{"formula": "Pm3̄m LaSn₃ (100) on top of Fm3̄m CaO (100)", "xc": "r2SCAN+rVV10", "shortest distance across [Å]": 2.58, "interface dipole [eV]": 1.58}
{"formula": "W", "sg": "Cccm", "xc": "HSE", "volume [Å³ per atom]": 16.3, "lab value": "W (Im-3m): volume = 15.85 Å³/atom (298 K, diffraction)"}
{"formula": "BiGaO₂S", "sg": "P4mm", "xc": "rVV10", "elastic constant C13 [GPa]": 53.83, "elastic constant C33 [GPa]": 129.9, "elastic constant C44 [GPa]": 26.41, "Poisson's ratio (Hill average)": 0.318, "longitudinal speed of sound in a polycrystal [km/s]": 4.673, "transverse speed of sound in a polycrystal [km/s]": 2.412}
{"formula": "C₁₂H₁₉N₃O₅", "sg": "C2", "xc": "r2SCAN+rVV10", "nearest neighbours (H–O) [Å]": 0.98, "nearest neighbours (H–N) [Å]": 1.01, "nearest neighbours (C–H) [Å]": 1.08, "nearest neighbours (C–O) [Å]": 1.24, "nearest neighbours (C–N) [Å]": 1.33, "nearest neighbours (C–C) [Å]": 1.36}
{"formula": "Mg₂SnGeAs₄", "sg": "I4̄", "xc": "r2SCAN+rVV10", "lattice thermal conductivity in its best direction at 300 K by the Boltzmann equation in r2SCAN [W/(m K)]": 13.20, "rise in the lattice thermal conductivity in r2SCAN with dispersion forces at 300 K with one isotope of each element [%]": 2.19}
{"formula": "Rb₂Pu₃ZrO₁₂", "sg": "Cm", "xc": "HSE", "calculated band gap [eV]": 1.98}
{"formula": "CaMg₃Al₂", "sg": "C2/m", "xc": "r²SCAN", "formation energy [eV per atom]": -0.08}
{"formula": "KLiYF5", "sg": "P21/c", "case": "Y on Li's site, in the growth that favours it most", "xc": "r2SCAN with HSE06 band edges", "formation energy with Fermi level at valence band top (charge +2) [eV]": -12.12, "formation energy with Fermi level at valence band top (charge +1) [eV]": -4.89, "formation energy with Fermi level at valence band top (charge 0) [eV]": 3.06, "formation energy with Fermi level at valence band top (charge -1) [eV]": 11.82}